## Lu2MgCrO6 (space group P-1)
r2SCAN+U results
Neel temperature: 14 K
mean field temperature: 21 K
Curie Weiss temperature: 15 K
magnon bandwidth: 9.3 meV
fastest magnon speed: 1.3 km/s
slowest magnon speed: 0.41 km/s

## Co3Pt2Ni3 (space group R3m)
DFT-PBEsol results
formation energy: 0.0 eV/atom

## Mo2RuAl (space group Immm)
MACE-MPA-0 (machine-learned potential) results
lowest optical phonon at the zone centre (negative if imaginary): 122.4 cm⁻¹

## CaN (space group C2/m), at 300 K
DFT-r2SCAN results
median free path (heat carriers): 18 nm
median speed (heat carriers): 3.6 km/s
median lifetime (heat carriers): 5.1 ps

## Ag3AuTe2 (space group I4132)
r2SCAN+rVV10 results
formation energy: -0.1 eV/atom

## FrInO2 (space group I-42d), under uniaxial strain of -2% in the [100] direction
DFT-r2SCAN results
lowest optical phonon at the zone centre (negative if imaginary): 56.79 cm⁻¹
mean electronic relative permittivity: 3.712
long-wavelength refractive index (mean over directions): 1.927

## Rb3KTh2Te6 (space group C2/m)
r2SCAN+rVV10 results
energy above hull: 26 meV/atom
cohesive energy: 4.03 eV/atom
density: 5.17 g/cm³
formation energy with spin-orbit coupling: -1.433 eV/atom

## Hf2CoSb (space group P21/m)
DFT-r2SCAN results
field gradient Vzz (Co): -4.82 ×10²¹ V/m²
field gradient's asymmetry (Co): 0.04
quadrupole coupling size (Co): 49.0 MHz
highest NQR line (Co): 10.5 MHz
field gradient Vzz (Sb): -1.94 ×10²¹ V/m²
field gradient's asymmetry (Sb): 0.25

## YMg2Ag (space group Cmcm)
DFT-r2SCAN results
bulk modulus: 55 GPa

## EuFe2Cl8 (space group P2/c)
r2SCAN+U+rVV10 shifted to the HSE06 gap results
refractive index at long wavelengths: 2.14
electronic permittivity: 4.60
refractive index at 589 nm: 1.34
birefringence at long wavelengths: 0.429
birefringence at 589 nm: 0.671
onset of direct absorption at 1 per μm: 1.19 eV

## film of NaCl (110) [Fm-3m] on CdO (100) [Fm-3m]
r2SCAN+rVV10 results
work of separation: 0.585 J/m²
shortest distance across: 2.38 Å
interface dipole: 0.0430 eV

## V2CO (space group P63/mmc), [0001]–[1-100] shear strain: +2.4%
DFT-r2SCAN results
density of states within about 0.2 eV of the Fermi level: 0.553 states/eV per atom
energy relative to the unstrained cell: 1.623 meV/atom
shear stress: 2.344 GPa

## platinum
DFT-r2SCAN results
lattice constant a: 3.940 Å
density: 21.18 g/cm³
mean distance to the nearest neighbour: 2.786 Å
shortest distance from Pt to another atom: 2.786 Å
observed: a = 3.92 Å (fcc), density 21.45 g/cm³ (pure)

## lead orthosilicate (space group P-1), mobile holes (h⁺)
r2SCAN + SOC results
Seebeck coefficient at 300 K (doping 1e+18 per cm³): 583 μV/K
Seebeck coefficient at 300 K (doping 1e+19 per cm³): 386 μV/K
Seebeck coefficient at 300 K (doping 1e+20 per cm³): 196 μV/K
Seebeck coefficient at 300 K (doping 1e+21 per cm³): 60 μV/K

## palladium(II) selenide (space group P42/mbc)
r2SCANh results
calculated least direct gap: 0.96 eV

## Ag3MnF8 (space group C222)
r2SCAN+U results
mean Bader basin volume (Ag): 19.7 Å³
mean Bader basin volume (Mn): 6.2 Å³
mean Bader basin volume (F): 14.9 Å³

## Pd8Si2P (space group C2/m)
DFT-r2SCAN results
interband ε2 (3 eV): 11
interband ε2 (5 eV): 6.6

## SrMg4Ga2 (space group Cmmm)
revTPSS results
magnetic moment: 0.0 μB/atom

## Y2MgSn (space group P4/mmm)
DFT-r2SCAN results
wavelength (dip in reflectance): 500 nm
reflectance (dip in reflectance): 45 %

## TiTe (space group P-6m2)
DFT-r2SCAN results
calculated band gap: 0.0 eV

## Ti3Ni2In (space group P4/mmm)
DFT-PBEsol results
calculated band gap: 0.0 eV

## Ba4P2O (space group Cmce)
DFT-r2SCAN results
longest distance from O to its first shell of neighbours: 2.972 Å

## C6H8N2O2 (space group P21/c), at 1.5 GPa
r2SCAN+D3(BJ) results
remark: without LO-TO splitting
highest zone-center phonon: 3193 cm-1

## FrNiPS4 (space group I4/mcm)
r2SCAN+rVV10 results
field gradient Vzz (P): -0.87 ×10²¹ V/m²
field gradient's asymmetry (P): 0.00
field gradient Vzz (S): 15.7 ×10²¹ V/m²
field gradient's asymmetry (S): 0.72
quadrupole coupling size (S): 26.3 MHz
highest NQR line (S): 14.2 MHz